DFT results

[r2SCAN meta-GGA] TiCoGe in P-62m, no. 189 (remark: doubtful: it relaxed to a cell whose proportions differ from the given one's by over 8%): volume = 14 Å³ per atom
[r2SCAN meta-GGA] SrMg3Ir2 in P6/mmm, no. 191: volume = 21 Å³ per atom
[MS1] CaMg5Bi4 in P-3m1, no. 164: volume = 29 Å³ per atom
[r2SCAN meta-GGA] Ca2RhPt3Ge4 in P-4m2: volume = 18 Å³ per atom
[r²SCAN+U] PrVO3 in P2_1/c, no. 14: volume = 12 Å³ per atom [measured: PrVO3 (Pm-3m): volume 11.77 Å³/atom (diffraction)]
[OFR2] LiAuSn in P6_3/mmc, no. 194: volume = 19 Å³ per atom [measured: volume 19.01 Å³/atom (diffraction)]
[optB86b-vdW] beta-ZnMoO4: volume = 11 Å³ per atom [measured: ZnMoO4 (P-1): volume 14.27 Å³/atom (diffraction)]
[r²SCAN+U] NaFeAs2O7 in C2: volume = 12 Å³ per atom